Calculated properties

r2SCAN gives Sc3BSb (Pm-3m) a compression modulus of 88 GPa.
r2SCAN gives LiY3Si2O8F2 (C2/c) a compression modulus of 117 GPa.
r2SCAN+U predicts that Cu3VO6 (Cmc21) has a compression modulus of 59 GPa.
r2SCAN predicts that B₂S (P-3m1, no. 164) has a compression modulus of 166 GPa.
r2SCAN predicts that AgRuF6 (R-3) has a compression modulus of 16 GPa.
PBEsol predicts that CdHgZn₂S₄ (P-42m, no. 111) has a compression modulus of 69 GPa.
r2SCAN gives TiMoP (P-62m, no. 189) a compression modulus of 219 GPa.
r2SCAN predicts that Cu₄InSn (F-43m, no. 216) has a compression modulus of 113 GPa.
r2SCAN+D4 predicts that AlGeTe (P-3m1) has a compression modulus of 30 GPa.
r2SCAN+U gives Cu2CoSiO5 (C2/m) a compression modulus of 126 GPa.
r2SCAN predicts that Er₃Rh₃Ga₈ (Immm, no. 71) has a compression modulus of 108 GPa.
When K2Ca(CO3)2 (R-3m) is measured, the bulk modulus is 48.8 GPa (single crystal, 298 K, single-crystal synchrotron XRD in helium to 6 GPa). r2SCAN+D4 predicts that K2Ca(CO3)2 (R-3m) has a compression modulus of 55 GPa.